crystal, symmetry, expt., method, result
Fe₄MgY, F4̄3m, -, DFT (r2SCAN), states at the Fermi level 0.57 per eV per atom
ScHfTi2N4, P2/m, -, DFT (r2SCAN), elastic constant (C44) 195 GPa; elastic constant (C55) 199 GPa; elastic constant (C66) 185 GPa; elastic constant (C15) -18.6 GPa; elastic constant (C25) 19.1 GPa; elastic constant (C35) 0.4 GPa
Sr2GaZrS5, Cmc21, -, DFT (r2SCAN), elastic constant (C44) 24.2 GPa; elastic constant (C55) 42.7 GPa; elastic constant (C66) 33.5 GPa
Au₃Fe, P4/mmm, "Au3Fe (alloy, Fm-3m): ordered moment = 3 μB (for Fe, SQUID magnetometry), saturation moment per atom = 0.725 μB", DFT (r2SCAN), largest atomic moment 3.26 μB; magnetisation 0.00 T; size of the spin polarisation at Fermi level 0.00 %; lead of parallel spins over the best other order -66 meV per magnetic atom